First-principles data

formula; symmetry; system; functional; remark; result; measured
HfTa2Co9; R-3m; -; r²SCAN; -; "bulk resistivity times mean free path along the axis where the product is largest 16.1 ×10⁻¹⁶ Ω m²; spin polarization of the current 27 %"; -
LuNi2Al3; P6/mmm; -; r²SCAN; -; "L* 74; a* (CIELAB colour) -5; CIE b* 4; chroma in the CIE L*a*b* colour space 6"; -
scheelite-type DyNbO4; -; O_i; r2SCAN with HSE06 band edges; -; "0–0 transition energy for electron capture starting from charge state 0 2.79 eV; classical electron capture barrier ΔEb (initial charge 0) 0.01 eV"; -
Rb3LaAs2O6; P-3m1; -; r2SCAN shifted to the HSE06 gap; -; "RI at 589 nm (polarization ⊥ c) 1.85; refractive index n in the crystallographic c direction at λ = 589 nm 1.77"; -
Fe2TiO5; Cmcm; -; r2SCAN+U; -; calculated Eg^dir 2.59 eV; Fe2TiO5 (alloy, Cmcm): smallest direct gap 2.16 eV (diffuse reflectance)
CrSnF4; C2/c; at 300 K; r2SCAN+U; -; "median speed of the phonons responsible for heat conduction along the hardest heat-flow direction 1.2 km s⁻¹; κ-weighted median phonon lifetime for transport along the least conductive direction 4.2 ps"; -
KCoO2; P4/nmm; -; rev-vdW-DF2+U; not the ground state; mean atomic volume 14 Å³/atom; volume 14.36 Å³/atom (diffraction)
Pb4Se3Te; Imm2; (100) surface, 6.2 Å film; LDA; -; surface electron affinity (EA) 3.7 eV; -
MoAs2; C2/m; (110) facet, 6.1 Å thick; r²SCAN; -; specific surface energy 1.1 J/m2; -
CsNiBr3; P63/mmc; -; r2SCAN+U+rVV10; -; "root-mean-square displacement of cesium along the c axis at 298 K 0.182 Å; rms vibrational amplitude of cesium in a direction perpendicular to c at 298 K 0.151 Å; root-mean-square displacement of nickel along the c axis at 298 K 0.119 Å; rms vibrational amplitude of nickel in a direction perpendicular to c at 298 K 0.125 Å; root-mean-square displacement of bromine along the c axis at 298 K 0.135 Å; rms vibrational amplitude of bromine in a direction perpendicular to c at 298 K 0.134 Å"; -
ordered Mg0.5Zn0.5O; Cmmm; neutral V_Zn (site 2 of 2), relative to the pure elements, supercell of 24 atoms; r²SCAN; -; formation enthalpy 4.7 eV; -
1T-TiS2; P-3m1; P_S, at the chemical potential limit most favorable to the defect; r2SCAN+rVV10 with HSE06 band edges; further charges may be stable; midgap formation energy 1.43 eV; -
melt-quenched amorphous Ni81P19 (at.%); -; -; r²SCAN; a learned potential made the glass; "cv (harmonic, 500 K) 0.450 J/g·K; cv (harmonic, 600 K) 0.455 J/g·K"; -
InGa2AlS6; C2/c; (001) facet, 9.3 Å thick; HSE06; -; "average nearest-neighbour interatomic distance 2.274 Å; slab thickness between the outermost nuclei 8.999 Å; shortest interatomic distance d_min 2.208 Å"; -
Sr3Pt7Zn2; C2/m; -; HSE06; -; DOS within ~0.4 eV of EF 0.329 states/eV per atom; -
AcIF2; P-3m1; -; HSE06; -; calculated monolayer bandgap Eg 5.56 eV; -
YNiSi; Pnma; compare: structure; PBEsol against the same structure relaxed again; -; PBEsol energy above the lower-energy polymorph reported for this attempt -23 meV/atom; -
Mn5Ir4; I4/mmm; at a pressure of 3 GPa; PBEsol; "not the ground state; doubtful"; volume change -1.333 %; -
face-centered cubic Ag(100)/cubic BaO(100) interface; -; -; r2SCAN+rVV10; this method failed a lab check: work of separation; work of separation (WoS) 0.60 J/m2; -
MgCdGe2As4; I-4; vanadium replacing Mg, at the chemical potential limit most favorable to the defect; r2SCAN+rVV10 with HSE06 band edges; further charges may be stable; "ΔEf(q = +2) with the Fermi energy at the VBM 1.19 eV; ΔEf(q = +1) with the Fermi energy at the VBM 0.71 eV; ΔEf(q = 0) with the Fermi energy at the VBM 1.32 eV; ΔEf(q = -1) with the Fermi energy at the VBM 2.74 eV; ΔEf(q = -2) with the Fermi energy at the VBM 4.49 eV"; -
Rh3Te8; R-3; -; r2SCAN+rVV10; -; "shear modulus of elasticity 49.8 GPa; tensile modulus 121 GPa; Poisson's ratio 0.22; mass density 8.19 g/cc; hydrostatic bulk modulus 71.9 GPa; elastic anisotropy (universal index) 0.27"; -
Sr3La(CN2)2F5; Cm; -; r²SCAN; -; CBM effective mass 6.80 m₀; -
Zn(H2PO4)2·2H2O; P21/c; -; r2SCAN+rVV10 shifted to the HSE06 gap; -; "long-wavelength index of refraction 1.57; ε∞ 2.45; index of refraction n for 589 nm light 1.57; optical birefringence (λ → ∞) 0.048; birefringence value (Δn) at λ = 589 nm 0.049; constringence 88"; -
Sr2Au3Sn; Pmm2; -; r²SCAN; -; mean atomic volume 26 Å³/atom; -